Calculated properties

| compound | symmetry | system | method | result | measured |
|---|---|---|---|---|---|
| Ga2YN3 | I-4m2 | - | DFT (LDA) | electron effective mass m* 0.20 m₀ | - |
| CaCu2TeBr2 | P21/c | - | HSEsol | calculated band gap 0.46 eV | - |
| KB2F7 | C2, No. 5 | - | r2SCAN+rVV10 | ρ 2.39 g/cc; atomisation energy per atom 5.13 eV/atom | - |
| zinc-blende CaTe | - | - | r2SCAN+rVV10 | ρ 3.19 g/cc; atomisation energy per atom 3.96 eV/atom | CaTe (B1, Fm-3m): density 4.33 g/cm³; CaTe (Fm-3m): cohesive energy 662 kJ/mol (heats of formation) |
| Ti7Fe16AlSi8 | Fm-3m, No. 225 | - | DFT (r2SCAN) | width of the hyperbolic energy window 0.00 eV; chroma in the L*a*b* color space 5; CIELAB L* 77; a* (redness/greenness) 1; CIELAB b* -5; minimum plasma energy over polarizations 1.62 eV | - |
| FeB-type TiSi | Pnma, No. 62 | - | DFT (r2SCAN) | density of states within about 0.2 eV of the Fermi energy 0.275 states/eV per atom | - |
| α′-Ag3In | - | (001)-plane biaxial strain: -0.5% | MACE-MPA-0 (machine-learned potential) | lowest zone-center optical phonon frequency (negative if imaginary) 81.16 1/cm | - |
| sphalerite-type CdSe | - | temperature: 300, grain: 50 | Boltzmann equation in PET-MAD, on a structure that the potential relaxed and DFT didn't | relative weight of the Wigner coherence term in κ_lat at 300 K (BTE with an ML interatomic potential) 2 %; four-phonon scattering fraction for heat-carrying phonons at 300 K (BTE, MLIP) 45 %; Λ50 at 300 K (phonon BTE, MLIP) 286.1 nm; mean LTC in 50 nm grains at 300 K from Boltzmann transport calculations using a machine-learned force field 2.65 W/(m K) | - |
| NbCl4 | C2/m, No. 12 | - | r2SCAN+rVV10 | ρ 3.21 g/cc; energy relative to competing phases -16 meV/atom; atomisation energy per atom 4.02 eV/atom | density 3.2 g/cm³ (monoclinic, 298 K) |
| Cu2Al3 | P-3m1, No. 164 | - | DFT (LDA) | average volume per atom 14.0 Å3/atom | - |
| NaMgBN2 | I-4m2, No. 119 | - | DFT (r2SCAN) | static dielectric constant 12.4 | - |
| NaZnAs | P4/nmm | - | DFT (PBEsol) | lowest zone-center optical phonon frequency (negative if imaginary) 59.25 1/cm; Tr(κL)/3 at 300 K 2.557 W/(m K); κL (⊥ c, 300 K) 3.056 W/(m K); lattice thermal conductivity κL along c at 300 K 1.560 W/(m K); direction-averaged lattice contribution to the thermal conductivity at 300 K with every element isotopically pure 2.569 W/(m K) | - |
| inverse perovskite Sr3NSb | - | - | DFT (PBEsol) | ρ 4.903 g/cc; nearest-neighbor distance averaged over all atoms 2.778 Å; a-axis lattice constant 5.130 Å; mean Sr-site bond distance (CN = 2) 2.565 Å | a = 5.173 Å (cubic antiperovskite) |
| Bi2S2IBr | P2/c, No. 13 | - | HSE06+D3 | net spin moment 0.00 μB/atom | - |
| anatase TiO2 | I41/amd, No. 141 | - | DFT (LDA) | average volume per atom 11.1 Å3/atom | volume 12.01 Å³/atom (diffraction) |
| PdZn | P4/mmm, No. 123 | at the lattice parameters of NiZn | DFT (PBE) | elastic stiffness coefficient c13 299.0 GPa; elastic stiffness coefficient c33 367.7 GPa; elastic stiffness coefficient c44 160.3 GPa; Poisson's ratio (Voigt–Reuss–Hill average) 0.356; longitudinal wave velocity of the polycrystalline aggregate 6.311 km s⁻¹; transverse acoustic velocity vT in polycrystalline form 2.981 km s⁻¹ | - |